DFT results

We ran r2SCAN on Co7La3B2 in C2/m and found that its energy above hull (E_hull) is 119 meV atom⁻¹, its cohesion energy is 4.86 eV/atom, its electronic density of states at the Fermi level N(EF) is 0.57 per eV per atom, its γ_bare is 16.3 mJ/(mol K²) and its D_calc is 8.32 g/cm3.
When Sn2ZnSc in P4/mmm is calculated with r2SCAN, the energy above hull (E_hull) is 94 meV atom⁻¹, the cohesion energy is 3.29 eV/atom, the electronic density of states at the Fermi level N(EF) is 0.43 per eV per atom, the γ_bare is 4.08 mJ/(mol K²), the D_calc is 6.81 g/cm3 and the formation energy E_f calculated with spin–orbit coupling (SOC) is -0.286 eV/atom.
We ran r2SCAN on LaAu8Bi3 in R3m and found that its energy above hull (E_hull) is 51 meV atom⁻¹, its cohesion energy is 3.42 eV/atom, its electronic density of states at the Fermi level N(EF) is 0.23 per eV per atom, its γ_bare is 6.6 mJ/(mol K²), its D_calc is 14.81 g/cm3 and its formation energy E_f calculated with spin–orbit coupling (SOC) is -0.221 eV/atom.
We ran r2SCAN on Ir2CoNb in Cmcm and found that its energy above hull (E_hull) is 7 meV atom⁻¹, its cohesion energy is 6.84 eV/atom, its electronic density of states at the Fermi level N(EF) is 0.50 per eV per atom, its γ_bare is 4.72 mJ/(mol K²), its D_calc is 15.83 g/cm3 and its formation energy E_f calculated with spin–orbit coupling (SOC) is -0.483 eV/atom.
We ran r2SCAN on Zn4Fe3 in I4/mmm and found that its energy above hull (E_hull) is 30 meV atom⁻¹, its cohesion energy is 2.84 eV/atom, its electronic density of states at the Fermi level N(EF) is 0.33 per eV per atom, its γ_bare is 5.39 mJ/(mol K²) and its D_calc is 7.89 g/cm3.
We ran r2SCAN on Ca3Hg in Pnma and found that its energy above hull (E_hull) is 0.0 meV atom⁻¹, its cohesion energy is 2.03 eV/atom, its electronic density of states at the Fermi level N(EF) is 0.48 per eV per atom, its γ_bare is 4.52 mJ/(mol K²), its D_calc is 3.79 g/cm3 and its formation energy E_f calculated with spin–orbit coupling (SOC) is -0.384 eV/atom. Measurements on Ca3Hg (Pnma) find a formation enthalpy of -118 kJ/mol (298 K, Knudsen effusion mass spectrometry).
When GaRu3Hf2 in P4/mmm is calculated with r2SCAN, the energy above hull (E_hull) is 11 meV atom⁻¹, the cohesion energy is 6.47 eV/atom, the electronic density of states at the Fermi level N(EF) is 0.34 per eV per atom, the γ_bare is 4.86 mJ/(mol K²), the D_calc is 12.83 g/cm3 and the formation energy E_f calculated with spin–orbit coupling (SOC) is -0.731 eV/atom.
We ran r2SCAN on Zn15Cr in P-6m2 and found that its energy above hull (E_hull) is 22 meV atom⁻¹, its cohesion energy is 1.60 eV/atom, its electronic density of states at the Fermi level N(EF) is 0.22 per eV per atom, its γ_bare is 8.3 mJ/(mol K²) and its D_calc is 7.59 g/cm3.
When GaInMg2Sr in I4mm is calculated with r2SCAN, the energy above hull (E_hull) is 4 meV atom⁻¹, the cohesion energy is 2.47 eV/atom, the electronic density of states at the Fermi level N(EF) is 0.46 per eV per atom, the γ_bare is 5.40 mJ/(mol K²) and the D_calc is 4.09 g/cm3.
We ran r2SCAN on ordered W0.2Mo0.8 in I4/m and found that its energy above hull (E_hull) is 4 meV atom⁻¹, its cohesion energy is 6.10 eV/atom, its electronic density of states at the Fermi level N(EF) is 0.52 per eV per atom, its γ_bare is 1.22 mJ/(mol K²), its D_calc is 12.01 g/cm3 and its formation energy E_f calculated with spin–orbit coupling (SOC) is 0.005 eV/atom.
When Ni6Mg6Ca in Immm is calculated with r2SCAN, the energy above hull (E_hull) is 56 meV atom⁻¹, the cohesion energy is 3.19 eV/atom, the electronic density of states at the Fermi level N(EF) is 0.57 per eV per atom, the γ_bare is 17.6 mJ/(mol K²) and the D_calc is 4.48 g/cm3.
When Mn13Cu11O32 in C2/m is calculated with r²SCAN+U, the energy above hull (E_hull) is 20 meV atom⁻¹, the electronic density of states at the Fermi level N(EF) is 0.02 per eV per atom, the γ_bare is 2.8 mJ/(mol K²) and the D_calc is 5.54 g/cm3.
When Pd4Cu3SrO12 in Im-3 is calculated with r²SCAN+U, the energy above hull (E_hull) is 10 meV atom⁻¹, the electronic density of states at the Fermi level N(EF) is 0.13 per eV per atom, the γ_bare is 6.0 mJ/(mol K²) and the D_calc is 7.06 g/cm3.
When Sn2Ba3Ge4 in C2/m is calculated with r2SCAN, the energy above hull (E_hull) is 28 meV atom⁻¹, the cohesion energy is 3.75 eV/atom, the electronic density of states at the Fermi level N(EF) is 0.06 per eV per atom, the γ_bare is 1.26 mJ/(mol K²), the D_calc is 5.66 g/cm3 and the formation energy E_f calculated with spin–orbit coupling (SOC) is -0.625 eV/atom.
We ran r2SCAN on Ti3Ni7P4 in C2/m and found that its energy above hull (E_hull) is 0.0 meV atom⁻¹, its cohesion energy is 5.17 eV/atom, its electronic density of states at the Fermi level N(EF) is 0.52 per eV per atom, its γ_bare is 17.1 mJ/(mol K²) and its D_calc is 6.84 g/cm3.
When MnBaSe3 in P21/m is calculated with r²SCAN+rVV10, the energy above hull (E_hull) is 81 meV atom⁻¹, the cohesion energy is 4.06 eV/atom, the electronic density of states at the Fermi level N(EF) is 0.30 per eV per atom, the γ_bare is 3.50 mJ/(mol K²) and the D_calc is 5.53 g/cm3.
When Rh3K8O8 in C2/m is calculated with r2SCAN, the energy above hull (E_hull) is 60 meV atom⁻¹, the cohesion energy is 3.61 eV/atom, the electronic density of states at the Fermi level N(EF) is 0.64 per eV per atom, the γ_bare is 28.7 mJ/(mol K²) and the D_calc is 3.15 g/cm3.
When AlPdNiMn in I-4m2 is calculated with r2SCAN, the energy above hull (E_hull) is 58 meV atom⁻¹, the cohesion energy is 4.46 eV/atom, the electronic density of states at the Fermi level N(EF) is 0.37 per eV per atom, the γ_bare is 3.48 mJ/(mol K²) and the D_calc is 7.69 g/cm3.
We ran r2SCAN on Zn3Ba2 in R-3m and found that its energy above hull (E_hull) is 99 meV atom⁻¹, its cohesion energy is 1.81 eV/atom, its electronic density of states at the Fermi level N(EF) is 0.85 per eV per atom, its γ_bare is 10.05 mJ/(mol K²) and its D_calc is 4.67 g/cm3.
We ran r2SCAN on BaCu2GaS4 in I-42m and found that its energy above hull (E_hull) is 71 meV atom⁻¹, its cohesion energy is 4.04 eV/atom, its electronic density of states at the Fermi level N(EF) is 0.37 per eV per atom, its γ_bare is 7.04 mJ/(mol K²) and its D_calc is 4.54 g/cm3.
We ran r²SCAN+rVV10 on La5Sb3 in P63/mcm and found that its energy above hull (E_hull) is 12 meV atom⁻¹, its cohesion energy is 4.88 eV/atom, its electronic density of states at the Fermi level N(EF) is 0.81 per eV per atom, its γ_bare is 15.28 mJ/(mol K²), its D_calc is 6.73 g/cm3 and its formation energy E_f calculated with spin–orbit coupling (SOC) is -1.190 eV/atom. As measured, it has a formation enthalpy of -853.7 kJ/mol (300 K, direct-reaction isoperibol calorimetry).
We ran r2SCAN on Ba3Ge2Si in Pnma and found that its energy above hull (E_hull) is 73 meV atom⁻¹, its cohesion energy is 3.67 eV/atom, its electronic density of states at the Fermi level N(EF) is 0.41 per eV per atom, its γ_bare is 5.76 mJ/(mol K²) and its D_calc is 4.82 g/cm3.
When Cr2CuS4 in Fd-3m is calculated with r2SCAN, the energy above hull (E_hull) is 0.0 meV atom⁻¹, the cohesion energy is 4.13 eV/atom, the electronic density of states at the Fermi level N(EF) is 0.28 per eV per atom, the γ_bare is 4.69 mJ/(mol K²) and the D_calc is 4.13 g/cm3.
We ran r²SCAN+rVV10 on Bi4As3Se in Pm and found that its energy above hull (E_hull) is 58 meV atom⁻¹, its cohesion energy is 2.83 eV/atom, its electronic density of states at the Fermi level N(EF) is 0.36 per eV per atom, its γ_bare is 6.80 mJ/(mol K²), its D_calc is 8.55 g/cm3 and its formation energy E_f calculated with spin–orbit coupling (SOC) is -0.029 eV/atom.